Calculated properties

According to a Pourbaix diagram (r2SCAN, with tabulated energies of ions and oxides), MgP2 in P41212 (pH: 7) has an energy above the Pourbaix hull at pH = 7 and E = 1.23 V of 7.59 eV per atom, a fraction of atoms, not counting oxygen and hydrogen, that pass into solution or the gas phase at pH 7 and a potential of 1.23 V of 100 % and a volume of oxygen-bearing solid decomposition products relative to the original volume at 1.23 V and pH 7 of 0.0.